Simulation summary

When Gd2BiO2 (I4/mmm) is measured, a = 3.918 Å (powder). According to GGA-PBEsol, Gd2BiO2 [I4/mmm] has an a-axis lattice constant of 3.871 Å, a c-axis lattice parameter of 13.49 Å, a ρ of 9.127 g/cm3, a mean nearest-neighbour distance of 2.502 Å, a shortest O–X distance (X in the first shell) of 2.243 Å and a maximum distance from O to its first-shell neighbors of 2.243 Å.
At the r²SCAN level, a monoclinic ordered NiGe0.25Si0.75(100) slab [Pm] (terminated by Si over 2 Ni) shows a work function Φ of 4.93 eV.
At the r²SCAN level, an orthorhombic Pd9Si2(011) slab [Pnma] shows a work function Φ of 4.65 eV.
At the r²SCAN level, a tetragonal strontium disulfide(112) slab [I4/mcm] (terminated by half a layer of Sr2S2 over S, from the bulk band edges) shows an E_vac − E_CBM of 2.16 eV.